First-principles data

r2SCAN+rVV10 predicts that a TiSi2 (010) [Cmcm]/BeS (110) stack has a shortest interatomic distance across the interface of 2.39 Å and an interfacial dipole of -0.56 eV. r2SCAN+rVV10 predicts that I4/mmm Pt2Si(100) on I4/mmm SnF4(001) has a shortest interatomic distance across the interface of 2.56 Å and an interfacial dipole of -1.71 eV. r2SCAN gives Sr2PrSbO6 (P2_1/c) (absolute temperature 600 K) a grain-interior phonon thermal conductivity parallel to a at 100 nm grain size of 1.4 W/(m K), a b-axis κ_ph within one 100 nm crystallite of 1.3 W/(m K) and a κ_L ∥ c (within one 100 nm grain) of 1.3 W/(m K). r2SCAN+rVV10 predicts that K8PaO6 (R-3) has a number of electrons outside the atoms per formula unit of 0.29. r2SCAN gives Tc3Co4Si (I4/mmm) a maximum local magnetic moment of 1.59 μB, a magnetization of 0.00 T, an absolute spin polarisation at the Fermi level of 0.00 % and an energy of the lowest non-ferromagnetic order relative to the ferromagnetic state of -15 meV per magnetic atom. In the lab, GeS (Pnma) shows an electronic permittivity of 14.8 (along c) and a refractive index of 3.267 (at 589 nm). HSE06 gives GeS (germanium monosulfide) (P2_1/m) an electronic contribution to the dielectric constant of 12.1, an index of refraction of 3.48, a birefringence of 1.368, a sub-gap reflectivity R of 0.307 and an optical polarizability of 8.11 Å³ per formula unit. r2SCAN gives Ba14SrMg (Amm2) a mean atomic volume of 62.4 Å³ per atom. PBEsol gives BaZnSb2 (I4/mmm) (at the lattice parameters of BaZnBi2) a DOS within ~0.2 eV of E_F of 0.213 states/eV per atom. r2SCAN+U predicts that NiMn2Ti3(PO4)6 (R3) has an upper limit of the phonon spectrum of 1286 cm-1, a highest LO phonon frequency at Γ of 1285 cm-1, a mean vibrational frequency of 488 cm-1, a first-moment Debye temperature of 937 K, a max. phononic bandgap width of 208 cm-1 and an energy of zero-point lattice vibrations of 90.8 meV/atom. HSE06 predicts that C14H18CuMo4N10O13 (P-1) has a maximum absolute site-projected moment within Cu spheres of 0.76 μB. HSE06 gives ZrMoV4 (F-43m) (remark: without LO-TO splitting) a highest Γ-point phonon frequency of 316 cm-1. r2SCAN gives RbCdYBr5Cl (P1) (-1% uniaxial strain along [001]) a mean atomic volume of 36.9 Å³ per atom. r2SCAN gives the (10-17) surface of smithsonite (ZnCO3) (R-3c) (ending in half a plane of ZnO2 over CO and ZnO2) an outward displacement of the outermost Zn atoms relative to the slab centre of -0.69 Å and an outward displacement of the outermost O atoms relative to the slab centre of -0.07 Å. r2SCAN with HSE06 band edges predicts that Rh on C's site in 4H-SiC (P63mc) (site 2a at 0 0 0.19, in the growth that favours it most) has a formation energy (charge +1, Fermi level at VBM) of 3.15 eV, a formation energy (charge 0, Fermi level at VBM) of 5.68 eV and a formation energy (charge -1, Fermi level at VBM) of 8.41 eV. r2SCAN+rVV10 and r2SCAN predicts that BaSrCa2S4 (Imma) has a frequency of the strongest IR mode of 183 cm-1, an intensity of the strongest IR band of 616 km/mol, a summed IR intensity ΣI_IR of 3253 km/mol and a largest ω_LO among the polar modes of 318 cm-1. r2SCAN predicts that HfTi2InB (P4/mmm) has a ΔE_f of -0.46 eV atom⁻¹.